Calculated properties

W3Si2 [P4/mbm, no. 127], +1% isotropic strain within the (001) plane; vdW-DF-cx; calculated E_g 0.00 eV
InY6Si2Te3 [C2/m, no. 12]; r2SCAN+rVV10; calculated E_g 0.00 eV
K3SbO3 [P213, no. 198]; DFT-r2SCAN; rms atomic displacement of potassium per Cartesian direction at 0 K 0.062 angstrom; rms atomic displacement of antimony per Cartesian direction at 0 K 0.042 angstrom; rms atomic displacement of oxygen per Cartesian direction at 0 K 0.072 angstrom
In5AlN5As [P-6m2, no. 187]; rev-vdW-DF2; atomic volume 17.2 Å^3/atom
a-HfO (atomic ratio Hf:O = 33.3:66.7), La on the Hf site, site-averaged; DFT-HSE06 (remark: this method missed its lab check; a learned potential made the glass; only 3 of 6 sites gave a value); vertical CTL (0 → -1) vs. VBM 2.70 eV; vertical charge transition level below the CBM, charge 0 to -1 2.93 eV
ZB gallium arsenide, vacant As site neighboring interstitial H; DFT-HSE06 (remark: v_As–H_i(-2) can rearrange into a lower defect; v_As–H_i can rearrange into a lower defect); metastable (-/2-) CTL above the VBM 1.04 eV; metastable (-/2-) CTL below the CBM 0.31 eV
ZnPt2Rh2 [C2/m, no. 12]; DFT-r2SCAN; avg. Im ε_inter for λ from 800 to 2500 nm 79
Sr5MgIn4 [P4/mmm]; DFT-r2SCAN; average QTAIM charge of Sr 1.25 e; average QTAIM charge of Mg -0.90 e; average QTAIM charge of In -1.34 e
half-Heusler CuMgSb [F-43m, no. 216], electron transport; r2SCAN + spin-orbit coupling (remark: The undoped crystal's own electrons and holes change the coefficient by 10 μV/K or more up to 10²¹ per cm³ at 300 K, up to 10²¹ at 600 K and up to 10²¹ at 900 K, and the second set's often at heavier doping and lower temperature too. Those values hang on the overlap, and on giving electrons and holes the same relaxation time. r2SCAN can close a real gap. HSE06 gives these bands no gap); (S²σ/τ)_max at T = 300 K 1.2 ×10¹⁰ W/(m K² s); (S²σ/τ)_max at T = 600 K 4.7 ×10¹⁰ W/(m K² s); (S²σ/τ)_max at T = 900 K 10 ×10¹⁰ W/(m K² s)
C20H22Mo2N2O8 [P-1, no. 2]; DFT-HSE06; calculated E_g 1.22 eV
Y4NiRh [C2/c]; DFT-r2SCAN; magnetic moment 0.00 μ_B/atom
TiSi2O6 [Pbcn, no. 60]; DFT-r2SCAN; magnetic moment 0.00 μ_B/atom
TiBaTeO6 [P312, no. 149]; DFT-r2SCAN; B_0 97 GPa
EuAl2S4 (europium thioaluminate) [Cccm, no. 66]; DFT-r2SCAN; phonon cutoff frequency 525 cm-1; mean vibrational frequency 248 cm-1; Debye temperature from the mean phonon frequency 476 K; widest phononic band gap 20 cm-1; vibrational zero-point energy 46.2 meV atom⁻¹; gravimetric heat capacity at constant volume (298 K) 0.452 J/g·K
CuAg2Zn [Imm2]; DFT-r2SCAN; imaginary part of the dielectric constant due to interband transitions at 0.5 eV 84; imaginary part of the dielectric constant due to interband transitions at 0.75 eV 62; imaginary part of the dielectric constant due to interband transitions at 1 eV 30; imaginary part of the dielectric constant due to interband transitions at 1.25 eV 13; imaginary part of the dielectric constant due to interband transitions at 1.5 eV 6.6; imaginary part of the dielectric constant due to interband transitions at 2 eV 2.5
VF3 (vanadium(III) fluoride) [Pm-3m, no. 221]; MACE-MPA-0 (machine-learned potential); speed of sound (longitudinal, polycrystalline) 8.032 km s⁻¹; S-wave velocity of the polycrystalline material 4.203 km s⁻¹; Debye characteristic temperature from elastic data 564.2 K
Zr2Rh4NiIr [Cmmm]; MS0; density of states within about 0.2 eV of the Fermi energy 0.629 states/eV per atom
UPd2Na2S4 [C2/m, no. 12]; DFT-HSE06; calculated E_g 0.26 eV
GeAsSe [C2/m, no. 12], I on the Se site; r2SCAN+rVV10 with HSE06 band edges (remark: further charges may be stable); zero-phonon line (ZPL) for hole capture at q = 0 0.68 eV; structural relaxation energy after a defect of charge 0 captures a hole 0.15 eV; average phonon energy ⟨ħω⟩ for hole trapping at a defect of charge 0 21 meV; lower limit of the Huang-Rhys parameter for hole capture at q = 0 6.9; classical hole capture barrier (q = 0) 0.47 eV; emission peak energy for radiative hole capture in charge state 0 0.53 eV
monoclinic lanthanum phosphate; DFT (LDA); a 6.414 angstrom; b-axis lattice constant 6.988 angstrom; unit-cell parameter c 8.173 angstrom; β angle 126.57 deg [expt.: a = 6.839, b = 7.075, c = 6.508 Å (monazite, P21/n setting, powder XRD, on the paper's own axes)]
Bi3AsSe3 [P21/m, no. 11]; r2SCAN+rVV10 and r2SCAN; frequency of the most intense IR-active phonon 7 cm-1; infrared intensity I_IR of the strongest IR-active phonon 2470 km/mol; IR intensity summed over all modes 7275 km/mol; wavenumber of the highest-lying longitudinal polar phonon 181 cm-1
Cs5GeO3N2H3 [C2/m, no. 12]; G₀W₀@r2SCAN, before the exciton; calculated G0W0 band gap without excitonic effects 3.92 eV
Pd6NiV [P4/mmm, no. 123]; DFT-r2SCAN; ρ × λ (worst axis) 19.2 ×10⁻¹⁶ Ω m²
wurtzite-derived zinc silicon nitride; GLLB-SC; m_h* (harmonic average over directions) 1.384 mₑ